DFT results

Formula  Symmetry  System  Method  Remark  Result  expt.
Bi2O2Se  C2/c, no. 15  selenium-site fluorine (F_Se), Δμ at the growth limit of lowest defect ΔH_f  r²SCAN+rVV10 with HSE06 band edges  -  ΔE_f(q = +1) with the Fermi energy at the VBM -0.83 eV; ΔE_f(q = 0) with the Fermi energy at the VBM 0.77 eV  -
2H-TaSe2  -  -  DFT (r2SCAN)  -  magnetic moment 0.00 μ_B/atom  -
skutterudite CoP3  -  phosphorus-site selenium (Se_P), Δμ at the growth limit of lowest defect ΔH_f  r²SCAN with HSE06 band edges  further charges may be stable  energy of defect formation with the Fermi level at the gap centre 1.16 eV  -
TlMgGaI2Br4  C2, no. 5  -  DFT (r2SCAN)  -  frequency of the lowest Γ-point optical mode (negative values denote imaginary frequencies) 30.93 1/cm; ⟨ε_∞⟩ 4.048; directionally averaged long-wavelength refractive index 2.012  -
AgZnGaTe3  I-42d  (001) surface  DFT (r2SCAN)  -  surface energy σ 0.36 J/m2  -
amorphous Si–Ca–O–N (28.8 at.% Si, 9.6 at.% Ca, 50.5 at.% O and 11.1 at.% N)  -  -  r²SCAN+rVV10  a learned potential made the glass; this method failed its lab check; its conductivities tend to be low  Allen-Feldman thermal conductivity at 600 K 1.06 W/(m·K)  -
Ba2NiCu(11-20) surface  R3m, no. 160  thickness t = 4.3 Å  DFT-PBEsol  -  calculated bandgap energy 0.00 eV  -
Ru2MnGe  P4/mmm  -  DFT (r2SCAN)  -  Ru 4d PDOS at E_F (states/eV/Ru atom) 0.47; Mn 3d PDOS at E_F (states/eV/Mn atom) 0.39; Ge 4s PDOS at E_F (states/eV/Ge atom) 0.027; Ge 4p PDOS at E_F (states/eV/Ge atom) 0.052  -
Mn6CoRu  Cmmm, no. 65  -  DFT (r2SCAN)  -  distance between the nearest manganese and cobalt atoms 2.54 Å; shortest Mn–Mn distance 2.61 Å; distance between the nearest manganese and ruthenium atoms 2.61 Å  -
CdPo  F-43m  (331) surface  r²SCAN+rVV10  -  surface energy σ 0.40 J/m2  -
KCu2NbSe4  Ama2  K on Cu's site, site 4b at 0.25 0.39 0.25, in the growth that favours it most  r²SCAN+rVV10 with HSE06 band edges  -  energy of defect formation with the Fermi level at the gap centre 1.86 eV  -
Mg3Rh3Bi  R-3m, no. 166  -  DFT (r2SCAN)  -  length of lattice vector a 8.909 Å; c-axis lattice parameter 5.407 Å  -
BaCaSb  P4/nmm  -  vdW-DF3-opt1  -  electronic density of states near the Fermi level (within about 0.2 eV) 1.590 states/eV per atom  -
Er10Ru10C19  Cm, no. 8  -  DFT (r2SCAN)  -  stiffness coefficient c11 434 GPa; stiffness coefficient c12 111 GPa; stiffness coefficient c13 153 GPa; stiffness coefficient c22 307 GPa; stiffness coefficient c23 110 GPa; stiffness coefficient c33 363 GPa  -
Fe2O3  C2/m, no. 12  -  r²SCAN+U, by a search for non-collinear orders  -  total magnetic moment allowing for noncollinear order 1.44 μB per formula unit  -
GeSiSe3  C2/m, no. 12  hole carriers  HSE06 + spin-orbit coupling  -  (S²σ/τ)_max at T = 300 K 9.9 ×10¹⁰ W/(m K² s); (S²σ/τ)_max at T = 600 K 18 ×10¹⁰ W/(m K² s); (S²σ/τ)_max at T = 900 K 24 ×10¹⁰ W/(m K² s)  -
Fe4AlGe  P3m1, no. 156  double counting: fixed, bands: r2scan, kelvin: 600  r²SCAN+DMFT at 600 K with a fixed double counting  -  relative change in resistivity for a tenfold reduction in the assumed scattering rate 9 %; DMFT-calculated S²/ρ in the PM phase at 600 K 1.0 μW/(cm K²); κ_el (DMFT, PM phase, T = 600 K) 9.2 W/(m·K)  -
β-Zn3As2O6  -  at T = 600 K  DFT (r2SCAN)  -  κ_ph 1.0 W/(m·K); isotopically pure κ_ph 1.0 W/(m·K); polycrystalline lattice thermal conductivity (100 nm grain size) 0.93 W/(m·K); lattice thermal diffusivity α_L 0.40 mm²/s; C_V 2.50 MJ/(m³ K); anharmonic phonon linewidth as a percentage of phonon frequency (weighted by heat capacity) 7.4  -
Pr2AuP2O  C2/m  -  DFT (r2SCAN)  -  average volume per atom 20.6 Å³/atom  volume = 19.89 Å³/atom (293 K, diffraction)
Cr4SnS8  F-43m, no. 216  temperature: 300  r²SCAN+U  without scattering by electrons or spins  r2SCAN+U Boltzmann-transport lattice thermal conductivity κ_l along the highest-κ direction at 300 K 13.89 W/(m·K); average κ_L at 300 K without isotope scattering (r2SCAN+U, phonon BTE) 14.14 W/(m·K); BTE-calculated LTC along the a axis at 300 K using r2SCAN+U 13.89 W/(m·K); κ_lat,b (300 K, BTE, r²SCAN+U) 13.89 W/(m·K); κ_ph ∥ c (300 K, BTE, r2SCAN with Hubbard U) 13.89 W/(m·K)  -
Mg2TeO5  C2/c, no. 15  at T = 600 K  DFT (r2SCAN)  -  third- to second-order force ratio F_3/F_2 in percent at classical thermal displacements 19; four-phonon scattering as a percentage of all scattering of heat-carrying phonons 10; wave-like tunneling share of κ_L in percent 15  -
B7NAs6  R3  -  DFT (r2SCAN)  -  average volume per atom 12.3 Å³/atom  -
Ca2AlC4  I4/mmm, no. 139  -  DFT (r2SCAN)  -  electronic density of states near the Fermi level (within about 0.2 eV) 0.521 states/eV per atom  -
Y2H2Br3Cl  P3m1  -  r²SCAN+rVV10 shifted to the HSE06 gap  -  refractive index in the long-wavelength limit 2.05; ion-clamped dielectric constant 4.20; index of refraction n for 589 nm light 2.11; long-wavelength refractive-index anisotropy 0.079; Δn at 589 nm 0.094; Abbe value 26  -
Sc3IrO  R-3c, no. 167  -  DFT (r2SCAN)  -  average volume per atom 16.1 Å³/atom  -
Sr4PdO6  R-3c, no. 167  at T = 300 K  DFT (r2SCAN)  -  third- to second-order force ratio F_3/F_2 in percent at classical thermal displacements 16; four-phonon scattering as a percentage of all scattering of heat-carrying phonons 6; wave-like tunneling share of κ_L in percent 10  -
LaAl5  P6/mmm, no. 191  -  DFT (r2SCAN)  -  average volume per atom 20.0 Å³/atom  -
MgSi0.625Ge0.375N2  Pna2_1, no. 33  configurationally random alloy  hybrid DFT (HSE06)  -  calculated bandgap energy 5.03 eV  -
Cu2AlBSe4  I-4, no. 82  -  HSEsol  -  calculated lowest direct bandgap 2.564 eV; directionally averaged hole effective mass (harmonic mean) 0.462 m_e; Voigt–Reuss–Hill shear modulus 40.26 GPa; E_VRH 104.5 GPa; elastic stiffness constant C11 120.2 GPa; elastic stiffness constant C12 64.38 GPa  -
ZrNb(PO4)3  R3c, no. 161  -  DFT (r2SCAN)  -  per-axis rms displacement of Zr atoms from equilibrium at 298 K 0.070 Å; per-axis rms displacement of Nb atoms from equilibrium at 298 K 0.065 Å; per-axis rms displacement of P atoms from equilibrium at 298 K 0.076 Å; per-axis rms displacement of O atoms from equilibrium at 298 K 0.122 Å  -
Mn2Fe3Al4  P1, no. 1  -  DFT (r2SCAN)  -  maximum local moment m_max 3.53 μB; magnetization 0.00 T; magnitude of the spin polarization at the Fermi level 0.00 %; min(E_non-FM) − E_FM -19 meV per magnetic atom  -
Bi2O2S  Pnnm  carriers: holes  PBEsol, with HSE06's band energies  -  mobility of holes along the most favourable axis, computed using full matrix elements 39 cm2/V·s; weighted mobility of holes 82 cm2/V·s; hole momentum relaxation time 10 fs; absolute value of the Seebeck coefficient S at p = 10¹⁸ cm⁻³ (p-type, same model) 540 μV K⁻¹; ρ_acoustic/ρ_total for holes, to the nearest 5% 0.00 %; density of states effective mass m*_d of holes from HSE06 bands 2.73 m_e  -